Values from experiment

Experiments find that K2ZnF4 (I4/mmm, Z = 2, diffraction) has a unit cell volume of 215.9 Å³. Experiments find that Sr8Tl3CrCu4O20 (Cmmm, 72 atoms per cell, diffraction) has a unit cell volume of 1018 Å³. Experiment gives Nb5Si3 (β, W5Si3 type, I4/mcm, Z = 4) a unit cell volume of 509.7 Å³. Experiment gives NpCl3 (Y(OH)3 type, P63/m, Z = 2) a unit cell volume of 204.1 Å³. Experiment gives KO2 (I4/mmm, Z = 2, X-ray diffraction) a unit cell volume of 109 Å³. Experiments find that Bi3Te2S (sulphotsumoite, P-3m1, Z = 2) has a unit cell volume of 378 Å³. Experiment gives PrP3O9(H2O)3 (P-6, 22 atoms per cell) a unit cell volume of 238.1 Å³. Experiments find that CuH8C4N2Cl2O4 (C2/c, 84 atoms per cell, 150 K, diffraction) has a unit cell volume of 892.2 Å³. Experiment gives La2Ga12Ni (P4/nbm, 30 atoms per cell, 298 K, diffraction) a unit cell volume of 573.4 Å³. Experiments find that NaGdO2 (I41/amd, 16 atoms per cell, diffraction) has a unit cell volume of 228.5 Å³. Experiments find that MnH6C2SO6 (Fddd, 256 atoms per cell, 291 K, diffraction) has a unit cell volume of 2371 Å³. Experiment gives SmCoAsO (tetragonal 1111 type, P4/nmm, 8 atoms per cell, 300 K, powder XRD) a unit cell volume of 129.1 Å³. Experiments find that Fe2SiO4 (Pnma, 28 atoms per cell, neutron powder diffraction) has a unit cell volume of 308.4 Å³. Experiments find that CeS (cubic, Fm-3m, Z = 4) has a unit cell volume of 192.9 Å³. Experiments find that Ba2MgUO6 (Fm-3m, 40 atoms per cell, experimental value quoted from Galasso) has a unit cell volume of 588.7 Å³. Experiment gives H6C6BrNO2 (P21/c, 64 atoms per cell, 293 K, diffraction) a unit cell volume of 725.1 Å³. Experiment gives TlSmTe2 (α-NaFeO2 type, R-3m, hexagonal axes, Z = 3) a unit cell volume of 428.9 Å³. Experiment gives ErSi2Ni2 (I4/mmm, 10 atoms per cell, 295 K, diffraction) a unit cell volume of 148.4 Å³. Experiment gives SiC (6H, P63mc, Z = 6, 298 K) a unit cell volume of 124.7 Å³. Experiments find that UMo2O8 (Pbca, Z = 8, diffraction) has a unit cell volume of 1394 Å³. Experiments find that Ca3(BO3)2 (R-3c, hexagonal axes, Z = 6, single crystal, X-ray diffraction) has a unit cell volume of 764.8 Å³. Experiments find that Ca11Si4SO18 (I-4m2, Z = 2, diffraction) has a unit cell volume of 964.4 Å³. Experiments find that CuCl (zincblende, F-43m, Z = 4) has a unit cell volume of 159 Å³. Experiment gives FeH12C2N2Cl4 (Pccn, 84 atoms per cell, 193 K, diffraction) a unit cell volume of 984 Å³.